Calculated properties

Ca3Ni3Cu in Cmcm, No. 63
functional: r2SCAN
E_f: -0.09 eV atom⁻¹

MnVRh2 in P4/mmm, No. 123, 1/1 SL
functional: MACE-MPA-0 (machine-learned potential)
remark: not the ground state
E_f: -0.28 eV atom⁻¹

La2Ag4Zn3In in P-4m2, No. 115
functional: r2SCAN
E_f: -0.28 eV atom⁻¹

D024 HfPd3 in P63/mmc, No. 194
functional: PBEsol
E_f: -0.91 eV atom⁻¹
observed: formation enthalpy = -354 kJ/mol (powder, direct synthesis calorimetry)

BaZnGa2Ge in F222, No. 22, ordered variant in F222
functional: PBEsol
E_f: -0.40 eV atom⁻¹

PbPdUO6 in P-31c, No. 163
functional: r2SCAN
E_f: -1.88 eV atom⁻¹

BaZnF4 in Cmc21, No. 36
functional: r2SCAN
E_f: -3.41 eV atom⁻¹

Zr3NiCuAuAl3 in P-6, No. 174
functional: r2SCAN
E_f: -0.64 eV atom⁻¹

ZnGe13Si17P in Pm, No. 6
functional: r2SCAN
E_f: 0.02 eV atom⁻¹

HfPdSi in P21/m, No. 11
functional: r2SCAN
E_f: -0.97 eV atom⁻¹

layered LiCoO2
functional: LDA
remark: doubtful: it includes the strain energy of another functional's geometry
E_f: -1.76 eV atom⁻¹
observed: formation enthalpy = -679.6 kJ/mol (powder, 300 K)

Cd2GeSiAs4 in I-42m, No. 121
functional: LDA
remark: doubtful: it includes the strain energy of another functional's geometry
E_f: 0.01 eV atom⁻¹